DFT results

formula & symmetry & lab value & method & remark & result \\
\hline
monoclinic Ba$_2$ZnSn$_2$ & C2/m & - & r2SCAN & - & E above hull 51 meV atom⁻¹; crystal binding energy relative to isolated atoms 3.08 eV atom⁻¹; total DOS at the Fermi energy 0.05 per eV per atom; bare electronic specific heat coefficient γ 0.60 mJ/(mol K²); calculated density 5.76 g/cm³; spin-orbit-corrected formation energy per atom -0.670 eV atom⁻¹ \\
amorphous Ni50W38B12 & - & - & r2SCAN & a learned potential made the glass & vibrational entropy at room temperature 3.64 k_B per atom; zero-point energy 40.2 meV atom⁻¹ \\
layered perovskite K$_2$MgF$_4$ & - & - & r2SCAN & - & isochoric molar heat capacity at 50 K 31.5 J/(mol K); isochoric molar heat capacity at 100 K 84.0 J/(mol K); isochoric molar heat capacity at 200 K 135.1 J/(mol K); isochoric molar heat capacity at 298 K 153.3 J/(mol K); isochoric molar heat capacity at 600 K 168.7 J/(mol K); isochoric molar heat capacity at 1000 K 172.2 J/(mol K) \\
orthorhombic NiPt & Cmmm & NiPt (P4/mmm): formation enthalpy -19 kJ/mol (298 K, calorimetry); Pt0.5Ni0.5 (alloy, disordered fcc, Fm-3m): Sommerfeld coefficient 12.81 mJ/(mol K²) (polycrystal, disordered, low-temperature specific heat) & r2SCAN & - & E above hull 105 meV atom⁻¹; crystal binding energy relative to isolated atoms 5.19 eV atom⁻¹; total DOS at the Fermi energy 1.09 per eV per atom; bare electronic specific heat coefficient γ 5.14 mJ/(mol K²); calculated density 15.86 g/cm³; spin-orbit-corrected formation energy per atom -0.021 eV atom⁻¹ \\